{"compound": "tetragonal WGe2(110) surface", "space_group": "No. 139", "system": "film thickness 11.7 Å", "method": "PBEsol", "electronic DOS in a window of about ±0.2 eV centered on the Fermi energy [states/eV per atom]": 0.607}
{"compound": "tetragonal PaAs2(001) surface", "space_group": "No. 129", "method": "PBE", "specific surface energy [J/m^2]": 0.7}
{"compound": "orthorhombic CrF3", "space_group": "No. 70", "method": "r²SCAN+U", "V/N [Å³/atom]": 12}
{"compound": "cubic Au(001) surface", "space_group": "No. 229", "system": "film thickness 14.9 Å", "method": "r2SCAN", "WF [eV]": 4.9, "expt.": "Au (fcc, Fm-3m): work function 5.47 eV (single crystal, (001) face)"}
{"compound": "rhombohedral ordered Mg0.5Zn0.5Se", "space_group": "No. 166", "method": "MACE-MPA-0 (machine-learned potential)", "lowest zone-centre optic mode frequency (negative when imaginary) [1/cm]": 67.74}
{"compound": "trigonal TiTeI", "space_group": "No. 164", "method": "rev-vdW-DF2", "density ρ [g/cm^3]": 5.80, "energy relative to competing phases [meV atom⁻¹]": 73, "D(E_F) [per eV per atom]": 0.64}
{"compound": "monoclinic CdFeF4", "space_group": "No. 13", "method": "r²SCAN+U", "formation enthalpy [eV/atom]": -2.5}
{"compound": "trigonal ErBr3", "space_group": "No. 162", "method": "r²SCAN+rVV10", "remark": "4f levels left out", "calculated min. direct gap [eV]": 4.43}
{"compound": "zinc-blende ZnSe", "system": "+2.4% isotropic strain within the (001) plane", "method": "PBE", "energy difference ΔE with respect to the unstrained lattice [meV atom⁻¹]": 5.588}
{"compound": "orthorhombic ErS2", "space_group": "No. 62", "method": "HSE06", "remark": "4f levels left out", "calculated bandgap energy [eV]": 0.0}
{"compound": "AlB2", "space_group": "P6/mmm", "method": "PBE", "density ρ [g/cm^3]": 3.13, "energy relative to competing phases [meV atom⁻¹]": 10, "cohesive energy E_c [eV/atom]": 5.35, "D(E_F) [per eV per atom]": 0.13, "expt.": "density 3.19 g/cm³ (hexagonal, X-ray)"}
{"compound": "orthorhombic Sc3ZrC3", "space_group": "No. 38", "method": "r²SCAN+rVV10, from the Fermi surface", "mean plasma frequency [eV]": 2.14}
{"compound": "cubic LiF", "space_group": "No. 225", "system": "+0.5% isotropic strain within the (111) plane", "method": "PBEsol", "V/N [Å³/atom]": 8, "expt.": "unstrained LiF (Fm-3m): volume 8.17 Å³/atom (diffraction)"}
{"compound": "monoclinic Cs2FeGaS4", "space_group": "No. 5", "method": "r²SCAN+rVV10", "density ρ [g/cm^3]": 3.62, "cohesive energy E_c [eV/atom]": 3.86}
{"compound": "tetragonal ScBe2Si2", "space_group": "No. 139", "method": "r2SCAN", "density ρ [g/cm^3]": 2.91, "cohesive energy E_c [eV/atom]": 4.44, "D(E_F) [per eV per atom]": 0.34}
{"compound": "half-Heusler YPtSb", "method": "r²SCAN+rVV10", "formation enthalpy [eV/atom]": -1.3}
{"compound": "Th3Fe4Ge4", "space_group": "I4/mmm", "method": "r2SCAN", "density ρ [g/cm^3]": 9.42, "energy relative to competing phases [meV atom⁻¹]": 114, "cohesive energy E_c [eV/atom]": 5.14, "D(E_F) [per eV per atom]": 0.46}
{"compound": "cubic NbVCo4", "space_group": "No. 216", "method": "LDA", "total magnetic moment per atom [μ_B/atom]": 0.0}
{"compound": "epsilon-TiH2", "method": "PBEsol", "formation enthalpy [eV/atom]": -0.6, "expt.": "formation enthalpy -144.3 kJ/mol (298.15 K)"}
{"compound": "C11b Ti2Pd", "method": "r2SCAN", "compression modulus [GPa]": 152}
{"compound": "hexagonal YNiP", "space_group": "No. 194", "method": "PBE", "V/N [Å³/atom]": 17}
{"compound": "RbGaBr4", "space_group": "Pnma", "method": "HSE06", "calculated min. direct gap [eV]": 4.68}
{"compound": "triclinic Rb2GeO3", "space_group": "No. 2", "method": "r²SCAN+U", "density ρ [g/cm^3]": 4.25}
{"compound": "trigonal Mn7Fe2Sb8", "space_group": "No. 156", "method": "r2SCAN", "V/N [Å³/atom]": 20}